Q: What does DFT (r2SCAN) give for Ti$_2$Fe$_3$Si (P6$_3$/mmc)?
A: The total magnetic moment per atom is 0.67 Bohr magnetons per atom.

Q: What does r2SCAN+D3(BJ) give for a two-dimensional (2D) nanosheet of ordered Hf$_{0.5}$Ti$_{0.5}$S$_2$ (P2/m) (layer count 2)?
A: The energy of cleavage is 0.39 J/m².

Task: estimate the DFT (PBEsol) result for GaBAs$_2$ (P$\bar{4}$m2) (-3.6% uniaxial deformation along [110]).
Answer: cell parameter a 3.608 Å, lattice parameter c 5.412 Å, D$_{calc}$ 5.438 g cm⁻³, mean nearest-neighbour (NN) spacing 2.199 Å, smallest first-neighbour distance of arsenic 2.137 Å and longest center-to-vertex distance in the As coordination polyhedron 2.384 Å

Task: estimate the DFT (PBE) result for barium monosilicide (BaSi) (Cmcm).
Answer: D$_{calc}$ 4.35 g cm⁻³, E$_{hull}$ (compound itself excluded from the hull) -39 meV/atom, cohesive energy 3.67 eV atom⁻¹ and electronic DOS g(E$_F$) 0.32 per eV per atom
As measured, it has a density of 4.433 g/cm³ (X-ray).

Task: estimate the DFT (PBEsol) result for InGaAsBi (R3m) (on the lattice of InGaAsSb).
Answer: elastic constant C$_{44}$ 19.18 GPa, polycrystalline Poisson's ratio ν (Hill average) 0.335, longitudinal sound velocity v$_l$ (polycrystalline) 3.632 km/s, polycrystalline shear wave velocity 1.809 km/s and θ$_D$^el 198.2 K

Q: What does DFT (r2SCAN) give for SrZn(SCN)$_4$ (C2)?
A: The atomic volume is 21.3 Å³/atom.

Task: estimate the DFT (PBEsol) result for Fe$_3$SnSb$_2$ (Cmmm).
Answer: D$_{calc}$ 8.68 g cm⁻³ and electronic DOS g(E$_F$) 0.61 per eV per atom

Q: What does r2SCAN+rVV10 give for Hf2ON2 (Pbcn)?
A: The D$_{calc}$ is 11.14 g cm⁻³, the E$_{hull}$ (compound itself excluded from the hull) is 86 meV/atom and the cohesive energy is 7.61 eV atom⁻¹.

Q: What does r2SCAN+rVV10 give for Be3N2 (Ia-3)?
A: The atomic volume is 6.7 Å³/atom.
Experiment gives it a volume of 6.75 Å³/atom (diffraction).

Task: estimate the revPBE+D3(BJ) result for CaAlSiH (P3m1) (-2% biaxial strain in the (0001) plane).
Answer: electron effective mass 0.35 m₀

Task: estimate the DFT (r2SCAN) result for NaBeH$_3$ (Pna2$_1$).
Answer: total magnetic moment per atom 0.00 Bohr magnetons per atom

Task: estimate the r2SCAN, averaged at 300 K result for wurtzite zinc(II) sulfide.
Answer: direction-averaged hole mass 1.13 m₀
Experiment gives ZnS (P63mc) a hole mass of 1.4 m_e (along c, top).